Benchmark for Fe2GeO4 (Fd-3m)

### Volume
| source | value | notes |
|---|---|---|
| revPBE | 11.02 Å³/atom | calculated |
| r²SCAN | 10.53 Å³/atom | calculated |
| MS2 | 9.47 Å³/atom | calculated |
| r²SCAN0 | 10.49 Å³/atom | calculated |
| vdW-DF3-opt2 | 10.54 Å³/atom | calculated |
| GGA-PBE | 10.78 Å³/atom | calculated |
| PBE0 | 10.66 Å³/atom | calculated |
| r²SCAN+D4 | 10.45 Å³/atom | calculated |
| r²SCAN+U | 10.72 Å³/atom | calculated |
| CHGNet 0.3.0 (machine-learned potential) | 11.06 Å³/atom | calculated |
| DFT-LDA | 10.06 Å³/atom | calculated |
| GGA-PBEsol | 10.37 Å³/atom | calculated |
| HSE | 10.66 Å³/atom | calculated |
| r²SCAN+rVV10 | 10.43 Å³/atom | calculated |
| lab | 10.63 Å³/atom | diffraction |

### Density
| source | value | notes |
|---|---|---|
| DFT-LDA | 5.854 g/cm³ | calculated |
| GGA-PBEsol | 5.682 g/cm³ | calculated |
| r²SCAN+U | 5.5 g/cm³ | calculated |
| GGA-PBE | 5.461 g/cm³ | calculated |
| r²SCAN+rVV10 | 5.65 g/cm³ | calculated |
| HSE | 5.52 g/cm³ | calculated |
| r²SCANh | 5.59 g/cm³ | calculated |
| r²SCAN | 5.6 g/cm³ | calculated |
| lab | 5.51 g/cm³ | spinel, calculated from cell |
| lab | 5.55 g/cm³ | spinel |

### Lattice constant a
| source | value | notes |
|---|---|---|
| LAK | 8.487 Å | calculated |
| DFT-LDA | 8.26 Å | calculated |
| PBE0 | 8.42 Å | calculated |
| optB88-vdW | 8.425 Å | calculated |
| MS2 | 8.093 Å | calculated |
| GGA-PBEsol | 8.342 Å | calculated |
| B3LYP | 8.494 Å | calculated |
| r²SCAN+rVV10 | 8.358 Å | calculated |
| HSE | 8.421 Å | calculated |
| GGA-PBE | 8.453 Å | calculated |
| rev-vdW-DF2 | 8.399 Å | calculated |
| revTPSS | 8.402 Å | calculated |
| r²SCANh | 8.391 Å | calculated |
| r²SCAN | 8.387 Å | calculated |
| lab | 8.409 Å | brunogeierite |
| lab | 8.411 Å | spinel, normal spinel |

### Bulk modulus
| source | value | notes |
|---|---|---|
| r²SCAN+U | 186 GPa | calculated |
| lab | 196 GPa | - |

### Band gap
| source | value | notes |
|---|---|---|
| vdW-DF2 | 0.00 eV | calculated |
| r²SCAN0, on the r²SCAN+U structure | 3.21 eV | calculated |
| PBE+U | 0.88 eV | calculated |
| r²SCAN+U | 1.65 eV | calculated |
| G₀W₀@HSE06 | 2.55 eV | calculated |
| PBE0 | 2.91 eV | calculated |
| r²SCAN+D4 | 0.00 eV | calculated |
| GGA-PBEsol | 0.00 eV | calculated |
| PW91 | 0.00 eV | calculated |
| vdW-DF3-opt2 | 0.00 eV | calculated |
| HSEsol | 2.05 eV | calculated |
| r²SCAN | 0.00 eV | calculated |
| PBE0, on the r²SCAN+U structure | 2.89 eV | calculated |
| optB86b-vdW | 0.00 eV | calculated |
| lab | 2.3 eV | optical gap, spinel, single crystal, approximate, optical absorption edge |

### Highest zone-center phonon (calculated without LO-TO splitting)
| source | value | notes |
|---|---|---|
| r²SCAN+U | 739 cm⁻¹ | calculated |
| r²SCAN | 715 cm⁻¹ | calculated |
| lab | 756 cm⁻¹ | Raman |